With DFT-r2SCAN, we obtain for ordered LiTe₀.₅S₁.₅ in P2₁/c an εs of 16.
With r2SCAN+rVV10, we obtain for Ta₂N(0001) on an Au(111) substrate, lattice match 2 a work of separation (WoS) of 4.00 J/m^2, a minimum distance across the interface d_min of 2.66 Å and a Φ(Ta₂N) − Φ(Au) of -0.277 eV.
Calculations on Cd3ZnS3Te in Pm with DFT (LDA) (remark: without LO-TO splitting) yield a maximum zone-center phonon frequency (no LO-TO splitting) of 318 cm⁻¹.
With DFT-r2SCAN, we obtain for LiTlNd₂Mo₄O₁₆ in C2/c a hole effective mass along a of 1.8 mₑ and a b-axis hole effective mass of 5.5 mₑ.
Calculations on WNi₃Rh in P2₁/m with DFT-r2SCAN yield a W 5d partial density of states at the Fermi level per eV per W atom of 0.69, a Ni 3d partial density of states at the Fermi level per eV per Ni atom of 0.64 and a Rh 4d partial density of states at the Fermi level per eV per Rh atom of 0.89.
Calculations on SrZr(BO₃)₂ in R3̄ (at a temperature of 600 K) with DFT-r2SCAN yield a 50% thermal conductivity accumulation frequency of 66 cm⁻¹ and a 90% thermal conductivity accumulation frequency of 220 cm⁻¹.
With DFT-HSE06, we obtain for silicon substituting for gallium (SiGa) in Ag₂Ga₂Te₃Se in C2 a (+1/0) charge transition level above the VBM of 1.25 eV and a (+1/0) charge transition level below the CBM of 0.01 eV.
Calculations on NaAs₄O₆At in P6/mmm with r2SCAN+rVV10 yield a volume per atom of 18 A^3/atom.
Calculations on Ca₄As₂S in I4̄2d with DFT-HSE06 yield a theoretical band-gap energy of 2.4 eV.
With DFT-HSE06, we obtain for Cs₄Te₃O₉ in C2 a volume per atom of 28 A^3/atom.
In the lab, BiMg2O2(PO4) (Pnma) shows a volume of 12.25 Å³/atom (diffraction). Calculations on BiMg2O2(PO4) in Cmcm with DFT-r2SCAN yield a volume per atom of 12 A^3/atom.
With r2SCAN+rVV10, we obtain for C7H9AgF4O4S2 in P-1 a H–O nearest-neighbor distance of 1.05 Å, a H–C nearest-neighbor distance of 1.09 Å, a C–O nearest-neighbor distance of 1.22 Å, a C–F nearest-neighbor distance of 1.35 Å, a C–S nearest-neighbor distance of 1.80 Å and an Ag–S nearest-neighbor distance of 2.46 Å.